First-principles data

Task: estimate the hybrid DFT (HSE06) result for Ba2SrSb2 in P-3m1 (on the lattice of Ba2SrBi2).
Answer: calculated energy band gap 0.87 eV

Q: What does DFT (r2SCAN) give for Ba2Pt6GaAl in R-3m?
A: The absorptive part of the interband relative permittivity at 3 eV is 13 and the absorptive part of the interband relative permittivity at 5 eV is 5.4.

Q: What does PET-OMAD-S (machine-learned potential) give for In$_{3}$AlSb$_{4}$ in Amm2?
A: The mean atomic volume is 33.1 Å³ per atom.

Q: What does r2SCAN+rVV10 give for amorphous Sb19Si18Te63 (remark: a learned potential made the glass; this method failed its lab check; its conductivities tend to be low)?
A: The AF thermal conductivity at 600 K is 0.125 W/(m·K).

Q: What does SevenNet-l3i5 (machine-learned potential) give for VCrPt$_{4}$ in Pmmm (+3% [010] uniaxial strain, lateral dimensions fixed)?
A: The lowest q = 0 optical phonon frequency ν$_{opt}$ (minus sign if imaginary) is 46.72 1/cm.

Task: estimate the DFT-PBEsol result for Ca4AuCu in I422.
Answer: lowest q = 0 optical phonon frequency ν$_{opt}$ (minus sign if imaginary) -43.89 1/cm

Q: What does HSE06 + spin-orbit coupling give for holes in MgCd2Te3 in Cc?
A: The Seebeck coefficient at 300 K and a carrier concentration of 1e+18 cm⁻³ is 493 μV K⁻¹, the Seebeck coefficient at 300 K and a carrier concentration of 1e+19 cm⁻³ is 298 μV K⁻¹, the Seebeck coefficient at 300 K and a carrier concentration of 1e+20 cm⁻³ is 124 μV K⁻¹ and the Seebeck coefficient at 300 K and a carrier concentration of 1e+21 cm⁻³ is 35 μV K⁻¹.

Q: What does DFT (r2SCAN) give for NbVZn4 in F-43m (remark: metallic, and in good metals electrons carry most of the heat)?
A: The ratio of bulk modulus to shear modulus is 1.58, the longitudinal speed of sound is 5.14 km s⁻¹, the transverse elastic wave velocity v$_{t}$ is 3.01 km s⁻¹, the average elastic wave velocity v$_{m}$ is 3.34 km s⁻¹, the Debye temperature (Θ$_{D}$) is 410 K and the amorphous limit of the lattice thermal conductivity is 1.1 W/(m·K).

Task: estimate the DFT (r2SCAN) result for a (031)-oriented surface of Nb$_{6}$I$_{13}$F in Aea2 (remark: may be polar).
Answer: E$_{surf}$ 0.08 J m⁻²

Q: What does r2SCAN+U give for AgFeGe2O6 in C2/c?
A: The electron effective mass m$_{e}$* at 5° to [101] is 16 m_e and the effective electron mass at 20° to the c direction is 32 m_e.

Task: estimate the DFT-PBEsol result for CoCuNiSi$_{3}$ in R3m.
Answer: ΔH$_{f}$ -0.33 eV per atom

Task: estimate the DFT (r2SCAN) result for FeCo in Fd$\bar{3}$m.
Answer: single-axis rms displacement u$_{rms}$ (Fe, 0 K) 0.038 Å and single-axis rms displacement u$_{rms}$ (Co, 0 K) 0.038 Å

Q: What does DFT (r2SCAN) give for Sn_Si substitutional impurity at the NiSi(100)∥Si(111) interface (1.3×10¹⁴ cm⁻²) (remark: the contact is strongly strained; an idealized interface; this method failed its lab check)?
A: The interface segregation energy E$_{seg}$ with respect to bulk Si is -0.17 eV, the segregation energy from bulk NiSi is -0.70 eV and the impurity energy in bulk NiSi relative to bulk silicon is 0.53 eV.

Task: estimate the DFT (r2SCAN) result for CsVCl$_{6}$ in R$\bar{3}$.
Answer: mass density 2.934 g cm⁻³, mean nearest-neighbour (NN) spacing 2.435 Å, unit-cell edge length a 9.380 Å, c-axis lattice parameter 8.837 Å and average of the 12 shortest interatomic distances from the Cs site 3.661 Å

Task: estimate the DFT (r2SCAN) result for MoPd$_{5}$Au$_{2}$ in I4/mmm.
Answer: absolute local spin moment on Mo including SOC 0.89 Bohr magnetons

Q: What does DFT (r2SCAN) give for Ca3Y3MnS8 in R-3m?
A: The V$_{zz}$ at the Ca nucleus is -0.74 ×10²¹ V/m², the η$_{Q}$(Ca) is 0.94, the abs(C$_{Q}$) for Ca is 0.727 MHz, the highest pure quadrupole resonance frequency of calcium is 0.141 MHz, the V$_{zz}$ at the Y nucleus is 2.65 ×10²¹ V/m² and the η$_{Q}$(Y) is 0.70.

Task: estimate the r2SCAN+rVV10 result for MgAl$_{2}$Te$_{2}$Se$_{2}$ in C2.
Answer: shear modulus 19.1 GPa, elastic modulus (E) 48.8 GPa, lateral contraction ratio ν 0.28, mass density 4.07 g cm⁻³, B 36.1 GPa and universal anisotropy index A^U 1.3

Task: estimate the r2SCAN+rVV10 result for K$_{2}$NaErBr$_{6}$ in P2$_{1}$/c (remark: 4f levels left out).
Answer: hull distance 0.0 meV per atom and mass density 3.93 g cm⁻³

Q: What does DFT (r2SCAN) give for YMgSe$_{2}$ in R3m?
A: The yttrium 4d density of states at the Fermi energy per eV per yttrium atom is 0.25 and the selenium 4p density of states at the Fermi energy per eV per selenium atom is 0.016.

Task: estimate the DFT (r2SCAN) result for a (110)-oriented surface of Zr$_{3}$Zn in Pm$\bar{3}$n (outermost layer half a plane of Zn, subsurface Zr).
Answer: direction-averaged surface stress (tensile positive) 1.4 N/m

Q: What does DFT (r2SCAN) give for Y$_{3}$Ir$_{3}$In$_{2}$Sn in Amm2?
A: The mean atomic volume is 21.2 Å³ per atom.

Task: estimate the HSE06 + spin-orbit coupling result for GaAs$_{0.0625}$P$_{0.75}$Sb$_{0.1875}$/Ge, coherently strained to (110)-oriented Ge (remark: this method failed a lab check: barrier for electrons).
Answer: conduction band step from GaAs$_{0.0625}$P$_{0.75}$Sb$_{0.1875}$ to Ge -0.253 eV

Task: estimate the r2SCAN+U+rVV10 result for Rb$_{2}$MnFeBr$_{6}$ in C2/m.
Answer: CBM effective mass 0.83 m_e

Q: What does DFT (r2SCAN) give for a dilute Bi solute in SrRuO3 in Pnma (remark: it replaces Sr)?
A: The dissolution enthalpy under solute-saturated conditions is 0.68 eV and the relaxation volume ΔV$_{rel}$ is 0.9 Å³ per solute atom.

Task: estimate the DFT (r2SCAN) result for Li$_{2}$BaSrSb$_{2}$ in P$\bar{4}$m2.
Answer: direction-averaged hole mass m$_{h}$ (harmonic mean) 1.125 m_e

Q: What does optB86b-vdW give for NpGa$_{3}$ in P4/mmm (+2.25% [110] uniaxial strain, lateral dimensions fixed) (remark: not the ground state)?
A: The mean density of states in a window of roughly ±0.4 eV centred on E$_{F}$ is 1.673 states/eV per atom and the maximum local spin moment is 3.502 Bohr magnetons.
As measured, unstrained NpGa3 (Pm-3m) has an ordered moment of 1.5 μB (for Np, Mössbauer spectroscopy).

Q: What does DFT (r2SCAN) give for a (11$\bar{2}$0)-oriented surface of Zr$_{2}$Fe$_{3}$Si in P6$_{3}$/mmc?
A: The E$_{surf}$ is 2.35 J m⁻².

Task: estimate the DFT (r2SCAN) result for MnCr$_{2}$Se$_{2}$S$_{2}$ in F$\bar{4}$3m.
Answer: average partial charge on manganese by Bader partitioning 1.19 e, average partial charge on chromium by Bader partitioning 1.35 e, average partial charge on selenium by Bader partitioning -0.89 e and average partial charge on sulfur by Bader partitioning -1.06 e

Task: estimate the DFT (r2SCAN) result for titanite-type CaGe2O5 in C2/c.
Answer: direction-averaged hole mass m$_{h}$ (harmonic mean) 2.658 m_e

Task: estimate the DFT (r2SCAN) result for HfCu$_{6}$Al$_{6}$ in Immm.
Answer: hafnium 5d density of states at the Fermi energy per eV per hafnium atom 1.09, copper 3d density of states at the Fermi energy per eV per copper atom 0.087 and aluminum 3p density of states at the Fermi energy per eV per aluminum atom 0.24

Task: estimate the DFT (r2SCAN) result for Mg$_{2}$Au$_{3}$Sn in P4/mmm.
Answer: colour parameter L* 91, redness (a*) 2, CIE 1976 b* coordinate 1 and CIELAB chroma C* 2

Task: estimate the DFT (r2SCAN) result for CrIr$_{2}$Al$_{8}$ in Immm.
Answer: calculated band gap in the presence of spin-orbit coupling 0.00 eV